Formula; Space group; System; Theory; Result; measured
VGaCo2; P4/mmm, no. 123; -; PBEsol; net magnetic moment μ 0.49 μB/atom; VGaCo2 (Fm-3m): saturation moment per atom 0.5 μB (2 K, vibrating sample magnetometry)
SrMnIrP2; I-4m2; -; r2SCAN; "principal EFG component Vzz at the P site -3.48 ×10²¹ V/m²; asymmetry parameter of the electric field gradient at P 0.94"; -
LiTlTc2O8; C2/m, no. 12; -; r2SCAN; "number of electrons in occupied 2p states per O atom 4.7; band center ε_2p − E_VBM of occupied O states -2.25 eV"; -
BaSO4; Pnma; electrons; HSE06 with spin–orbit coupling; "Seebeck coefficient at 600 K and a carrier concentration of 1e+18 cm⁻³ -491 uV/K; Seebeck coefficient at 600 K and a carrier concentration of 1e+19 cm⁻³ -296 uV/K; Seebeck coefficient at 600 K and a carrier concentration of 1e+20 cm⁻³ -124 uV/K; Seebeck coefficient at 600 K and a carrier concentration of 1e+21 cm⁻³ -64 uV/K"; -